First-principles data

formula, symmetry, case, method, remark, result, measured
H-type La2Si2O7, P-1, holes, r²SCAN + SOC, "The holes are so heavy that they may hop rather than move in bands, which the calculation assumes", thermoelectric power (TEP) at 300 K with doping of 1e+18 per cubic centimetre 703 μV/K; thermoelectric power (TEP) at 300 K with doping of 1e+19 per cubic centimetre 504 μV/K; thermoelectric power (TEP) at 300 K with doping of 1e+20 per cubic centimetre 307 μV/K; thermoelectric power (TEP) at 300 K with doping of 1e+21 per cubic centimetre 111 μV/K, -
Rb2SrCr2O8, R-3m, -, r2SCAN, -, Rb 4p orbital occupancy per atom 6.0; centroid of the occupied Rb 4p PDOS (E_VBM = 0) -8.15 eV; Cr 3d orbital occupancy per atom 3.9; centroid of the occupied Cr 3d PDOS (E_VBM = 0) -3.34 eV; O 2p orbital occupancy per atom 4.8; centroid of the occupied O 2p PDOS (E_VBM = 0) -1.75 eV, -
Zr4InN, #10, -, HSE06, "doubtful: the average over energy may be far from the value at the Fermi level itself, and can even change the other way", DOS within ~0.4 eV of E_F 0.511 states/eV per atom, -
orthorhombic RuB2(100) on hexagonal BN(0001), -, -, r²SCAN+rVV10, this method failed a lab check: work of separation, interfacial work of separation 0.46 J m-2, -
SrPt2ZnIn, I-4m2, -, r2SCAN, "metallic, and in good metals electrons carry most of the heat", electronic thermal conductivity from the Wiedemann–Franz law at 300 K 62 W/m·K; bulk-to-shear modulus ratio 3.91; compressional wave velocity 3.51 km/s; S-wave velocity V_S 1.53 km/s; average sound velocity 1.73 km/s; Debye temperature 186 K; κ_min 0.47 W/m·K, -
Cmmm Nb5B6(010) on Fm-3m CaF2(111), -, -, r²SCAN+rVV10 with HSE06 band edges, this method failed a lab check: a barrier's change between two metals on one substrate, E_c − E_F at the interface 1.95 eV; E_F − E_v at the interface 7.54 eV, -
Sc4PS2, Cmcm, -, r2SCAN, -, N_3d(E_F) of Sc in states/(eV·Sc atom) 0.92; N_3p(E_F) of P in states/(eV·P atom) 0.036; N_3p(E_F) of S in states/(eV·S atom) 0.064, -
Ag2ScF6, #58, -, r2SCAN, -, MFA critical temperature T_c 161 K; Θ_CW 161 K; bandwidth of the spin-wave dispersion 342 meV, -
Ag7Zn4Al, C2/m, -, r2SCAN, -, real part ε_1 of the complex permittivity for 633 nm light -13; imaginary permittivity ε″ at 633 nm 9.9, -
Ga2Te, #6, -, r²SCAN+rVV10, -, D_calc 5.60 g/cm3; energy relative to the most stable decomposition products 178 meV per atom; cohesive energy E_c 2.96 eV/atom; electronic DOS g(E_F) 0.35 per eV per atom, -
AgAu18Al17S36, #164, -, B3LYP, -, E_f -0.87 eV/atom, -
VPbGe, #151, -, r2SCAN, doubtful: it includes the strain energy of another functional's geometry, E_f 0.30 eV/atom, -
4H-carborundum, #186, Cl-Ga pair (Cl(C)–Ga(Si)), HSE06, shallow levels aren't counted, highest stable charge state q_max 2 e; min. stable charge state -2 e, -
Ti3AlO, #221, -, r2SCAN, -, Ti-site V_zz -3.14 ×10²¹ V/m²; (V_xx − V_yy)/V_zz at the Ti site 0.00; unsigned quadrupole coupling constant (QCC) of Ti 18.7 MHz; highest nuclear quadrupole resonance frequency of titanium 4.02 MHz; Al-site V_zz 0.00 ×10²¹ V/m²; O-site V_zz 0.00 ×10²¹ V/m², -
Ge5Si7, #3, -, WC, -, computed widest DOS gap near the Fermi level E_F 0.404 eV; computed energy gap between occupied and unoccupied states 0.404 eV, -
Rb2TaBr4F2, #12, -, r²SCAN+rVV10, -, unsigned quadrupole coupling constant (QCC) of Ta 1916 MHz; highest nuclear quadrupole resonance frequency of tantalum 410 MHz; F-site V_zz 1.94 ×10²¹ V/m²; (V_xx − V_yy)/V_zz at the F site 0.23, -
CaInP, #156, -, PET-OMat-S (machine-learned potential), -, lowest zone-center optical phonon frequency (negative if imaginary) 127.3 cm⁻¹; mean κ_lat (T = 300 K) 4.001 W/m·K; lattice thermal conductivity perpendicular to the c axis at 300 K 4.385 W/m·K; c-axis κ_lat at 300 K 3.235 W/m·K; mean κ_lat of the monoisotopic crystal at T = 300 K 4.026 W/m·K, -
Ni (nickel), #166, -, r2SCAN, -, "normalized volume derivative of the magnetic moment, (V/M)(dM/dV) 0.69; bulk modulus B 212 GPa", "Ni (fcc, Fm-3m): bulk modulus = 188 GPa (0 K)"
HfMn6Ge6, #191, -, r2SCAN, -, mean Bader charge on hafnium atoms 1.61 e; mean Bader charge on manganese atoms 0.26 e; mean Bader charge on germanium atoms -0.53 e, -
ZrNi2Zn20, Fd-3m, dilute La solute, r2SCAN, it replaces Zr, heat of solution ΔH_sol at the solubility limit 1.76 eV; relaxation volume ΔV_rel 18.3 Å³ per solute atom, -
YPtAl4Ge2, #166, -, r2SCAN, -, rigidity modulus 59.6 GPa; Young modulus 148 GPa; ν 0.24; D_calc 5.73 g/cm3; bulk modulus B 95.6 GPa; universal anisotropy factor A_U 0.20, -
CoV2Te6, #12, -, r²SCAN+rVV10, -, N_3d(E_F) of Co in states/(eV·Co atom) 0.44; N_3d(E_F) of V in states/(eV·V atom) 0.95; N_5s(E_F) of Te in states/(eV·Te atom) 0.008; N_5p(E_F) of Te in states/(eV·Te atom) 0.32, -
Cd5OS4, I-4m2, "Li on Cd's site, site 4e at 0 0 0.22, in the growth that favours it most", r²SCAN with HSE06 band edges, further charges may be stable, ΔH_f (E_F = E_VBM + E_g/2) 1.55 eV, -
cubic CdTe(110) on rhombohedral Al2O3(01-12), -, -, r²SCAN+rVV10, -, interfacial work of separation 0.54 J m-2; shortest interatomic distance across the interface 2.38 Å; dipole potential step across the interface 0.32 eV, -
La7YSe12, #5, -, PBEsol, -, average volume per atom 33.2 Å3/atom, -
Cs2AgBiBr6 (caesium silver bismuth bromide), #225, -, r²SCAN+rVV10, -, C11 49.2 GPa; C12 17.2 GPa; C44 8.5 GPa, "C11 = 40.2 GPa (single crystal, 293 K, Brillouin light scattering), C12 = 19.4 GPa (single crystal, 293 K, Brillouin light scattering), C44 = 8.56 GPa (single crystal, inelastic X-ray scattering)"
RuPSe, P21/c, O on Se's site, r²SCAN with HSE06 band edges, further charges may be stable, number of unpaired electrons per defect of charge +2 0.00; number of unpaired electrons per defect of charge 0 0.00; number of unpaired electrons per defect of charge -1 1; number of unpaired electrons per defect of charge -2 0.00, -
BiPdPtO6, #163, -, r2SCAN, -, unsigned quadrupole coupling constant (QCC) of O 9.07 MHz; highest nuclear quadrupole resonance frequency of oxygen 2.72 MHz, -
SrCa14La, #123, -, r2SCAN, -, mean Bader charge on strontium atoms 0.83 e; mean Bader charge on calcium atoms 0.21 e; mean Bader charge on lanthanum atoms -3.80 e, -
IrSbSe, #29, -, HSE06 + SOC, -, "thermopower S (undoped, a direction, 900 K) -29 μV/K; undoped thermopower at 900 K with ∇T along b 118 μV/K; intrinsic Seebeck coefficient along the c axis at 900 K 49 μV/K", -
YNi4Au8, I4/mmm, -, r2SCAN, "metallic, and in good metals electrons carry most of the heat", bulk-to-shear modulus ratio 3.36; compressional wave velocity 3.64 km/s; S-wave velocity V_S 1.68 km/s; average sound velocity 1.89 km/s; Debye temperature 222 K; κ_min 0.61 W/m·K, -
PbLa2Br2, R-3m, -, r²SCAN+rVV10, -, hole effective mass m_h* in the (001) plane 0.93 m₀; m_h* along c 14 m₀, -